Compound  Space group  Theory  Remark  Result  expt.
La6Au3N2  I4/mmm  r²SCAN  -  N 2p orbital occupancy per atom 3.9; E_F-referenced center of mass of the occupied N 2p partial DOS -3.01 eV  -
PtMgNd  #189  r²SCAN  -  mean atomic volume 22.6 Å³/atom  volume 22.20 Å³/atom (diffraction)
Nb2SnC MAX phase  P63/mmc  LDA  -  C33 288 GPa; C44 116 GPa; C66 87.9 GPa  -
Bi2Sn2Ca  #166  r2SCAN+rVV10  -  reflectance at a wavelength of 450 nm 67 %; reflectance at a wavelength of 550 nm 62 %; reflectance at a wavelength of 633 nm 58 %; reflectance at a wavelength of 650 nm 58 %  -
Fe5Si  #65  r²SCAN  -  abs. cross section per particle volume (small sphere in water, 400–700 nm) 16 μm²/μm³; abs. cross section per particle volume (small sphere in water, 700–1350 nm) 4.9 μm²/μm³  -
Zr3NiAl3Ge2  P-62m  r²SCAN  -  reflectance at a wavelength of 450 nm 48 %; reflectance at a wavelength of 550 nm 49 %; reflectance at a wavelength of 633 nm 53 %; reflectance at a wavelength of 650 nm 54 %  -
PtSb2  #225  LDA  doubtful  mean carrier speed at the Fermi energy 7.229 10⁵ m/s  -
NiCuCs2Cl6  #139  r2SCAN+U+rVV10  -  Cs 5p orbital occupancy per atom 6.0; barycentre of the filled part of the Cs 5p band referenced to the valence band edge E_v -5.71 eV; Cu 3d orbital occupancy per atom 9.4; barycentre of the filled part of the Cu 3d band referenced to the valence band edge E_v -3.16 eV; Ni 3d orbital occupancy per atom 8.2; barycentre of the filled part of the Ni 3d band referenced to the valence band edge E_v -3.34 eV  -